Calculated properties

| Formula | Space group | System | Method | Result | experiment |
|---|---|---|---|---|---|
| ZnO | F-43m | at 12 GPa | DFT-r2SCAN | electron effective mass 0.19 m_e | ZnO (P63mc) at ambient pressure: electron mass = 0.27 m_e (mean value) |
| thallium lithium antimonide (TlLi2Sb) | Fm-3m | - | DFT-PBEsol | lowest optical phonon at the zone centre (negative if imaginary) 51.08 cm⁻¹ | - |
| sodium nickel germanide (Na3NiGe3) | Cmcm | - | a sum over the Fermi surface (r²SCAN on LDA's structure, without spin-orbit coupling) | mean plasma frequency 2.79 eV; lowest plasma frequency of any direction 0.79 eV; highest plasma frequency of any direction 4.65 eV; root-mean-square Fermi velocity 5.41 10⁵ m/s; resistivity times mean free path 35.6 10⁻¹⁶ Ω m²; resistivity times mean free path, along the best axis 12.9 10⁻¹⁶ Ω m² | - |
| rock-salt RbF | Fm-3m | - | DFT-PBE | volume 24.1 Å³/atom | volume = 22.43 Å³/atom (diffraction) |
| AuGaO2 | P63/mmc | - | DFT-r2SCAN | volume 12.0 Å³/atom | - |
| intermetallic InAl | Fd-3m | - | DFT-PBE | calculated band gap 0.00 eV | - |
| AlBN2 | P-6m2 | 4 GPa | PBE+D3(BJ) | calculated smallest direct gap 2.045 eV | - |
| NaHg2TaBr6 | Fm-3m | - | DFT-HSE06 | calculated band gap 1.29 eV | - |
| SrCoGe2O6 | R-3 | double counting: following, kelvin: 600 | PBEsol+DMFT at 600 K, paramagnetic | gap of the paramagnet by DMFT 3.8 eV; paramagnet's largest lasting local moment along one axis by DMFT 2.9 μB; largest instantaneous local moment along one axis by DMFT 2.90 μB | - |
| KYbF3 | Pnma | - | DFT-PBE | largest atomic moment 0.10 μB; magnetisation 0.01 T; size of the spin polarisation at Fermi level 86 %; lead of parallel spins over the best other order 2 meV per magnetic atom | - |
| MoSbF8 | C2/m | - | r²SCAN+U | density 4.58 g/cm³ | - |
| Sr3Pd5Zn4 | C2/m | - | DFT-r2SCAN | density 7.61 g/cm³; cohesive energy 3.24 eV/atom; states at Fermi level 0.41 per eV per atom | - |